With DFT (r2SCAN), we obtain for Mn2 O5 P1 (C2/c) a density of 4.01 g/cm^3 and a cohesion energy of 5.25 eV/atom. Calculations on Mo3 P1 Si2 Zr3 (P-62m) with DFT (PBE) yield a density of 7.21 g/cm^3, a signed distance to the hull of all other phases (positive above) of 56 meV atom⁻¹, a cohesion energy of 6.34 eV/atom and a DOS at the Fermi level of 0.91 per eV per atom. With DFT (PBE), we obtain for FeCr2S4 (R-3m) a volume per atom of 17.9 Å³/atom. In the lab, FeCr2S4 (Fd-3m) shows a volume of 17.85 Å³/atom (diffraction). With DFT (r2SCAN), we obtain for Nb3 Se1 Zr2 (P4/nmm) a volume per atom of 20.3 Å³/atom. With DFT (PBE), we obtain for B2 Co2 Th1 (I4/mmm) a volume per atom of 12.7 Å³/atom. With DFT (PBE), we obtain for ZrSiC2 (P3m1) (-4.5% biaxial strain in the (0001) plane, other dimensions held) a strain energy Es of 65.23 meV atom⁻¹ and an average in-plane normal stress (+ tensile, − compressive) of -18.67 GPa. Calculations on O1 Tl4 (P-3m1) with r2SCAN+rVV10 yield an E_form of -0.36 eV/atom. Calculations on Cs1 Mn1 Sb1 (P6_3/mmc) with r2SCAN+rVV10 yield a volume per atom of 38.0 Å³/atom. Calculations on Lu2AuO2F3 (R-3m) with hybrid DFT (HSE06) yield a calculated minimum direct band gap of 4.10 eV, a density of 8.88 g/cm^3 and a signed distance to the hull of all other phases (positive above) of 124 meV atom⁻¹. Calculations on Hg1 Nb4 (R-3m) with DFT (r2SCAN) yield a rigidity modulus of 33 GPa and a Young's modulus (Y) of 93 GPa. With HSE06@PBE, we obtain for K2 Nb1 O6 Sb1 (Fm-3m) a calculated min. direct gap of 3.915 eV. With DFT (r2SCAN), we obtain for Sc2NiC2 (Cmcm) a calculated band gap of 0.00 eV.